First-principles data

BaPdS2 in Cmcm
functional: hybrid DFT (HSE06)
calculated largest gap near EF: 1.335 eV
calculated HOMO-LUMO energy gap ΔEHL: 1.335 eV

TlCuPSe3 in P21/c
functional: DD-PBE0
calculated largest gap near EF: 2.305 eV
calculated HOMO-LUMO energy gap ΔEHL: 2.305 eV

LiInI4O12, Ge substituting for I (site 2 of 2) in a sheet, 1 in 8
functional: HISS
remark: doubtful
calculated largest gap near EF: 2.492 eV

BaCu2O2 in I41/amd, Ti_Ba center, x_Ti = 10%
functional: hybrid DFT (HSE06)
remark: doubtful: the moment doesn't fit the electron count, so bands are partly filled on this k-mesh
calculated largest gap near EF: 1.380 eV
calculated HOMO-LUMO energy gap ΔEHL: 0.000 eV
net spin magnetic moment per cell: 1.251 μB
largest on-site spin moment: 0.880 μB

CuPN2 in I-42d, Ru substituting for Cu, 25% Ru
functional: hybrid DFT (HSE06)
calculated largest gap near EF: 1.035 eV
calculated HOMO-LUMO energy gap ΔEHL: 1.035 eV
net spin magnetic moment per cell: 1 μB
largest on-site spin moment: 0.794 μB

ThPbI5Br in Cc, Ta_Th center, substitution level 1/4
functional: r2SCANh
calculated largest gap near EF: 1.271 eV
calculated HOMO-LUMO energy gap ΔEHL: 1.271 eV
net spin magnetic moment per cell: 1 μB
largest on-site spin moment: 0.723 μB

CdZnSSe in Pm, V_Se^{×} center (site 1 of 4), simulation box of 32 atoms
functional: hybrid DFT (HSE06)
calculated largest gap near EF: 1.867 eV
calculated HOMO-LUMO energy gap ΔEHL: 1.867 eV
expt.: Cd0.5Zn0.5S0.5Se0.5 (wurtzite, P63mc): band gap 2.45 eV (film, 300 K, optical transmission)

Bi2Sb2S3Te3, Cd_Bi center in a sheet, substitution level 1/4
functional: r2SCAN+rVV10
calculated largest gap near EF: 0.912 eV
calculated HOMO-LUMO energy gap ΔEHL: 0.000 eV

ordered Sn0.1875Si0.3125Ge0.5 in I-4
functional: hybrid DFT (HSE06)
calculated largest gap near EF: 0.947 eV
calculated HOMO-LUMO energy gap ΔEHL: 0.947 eV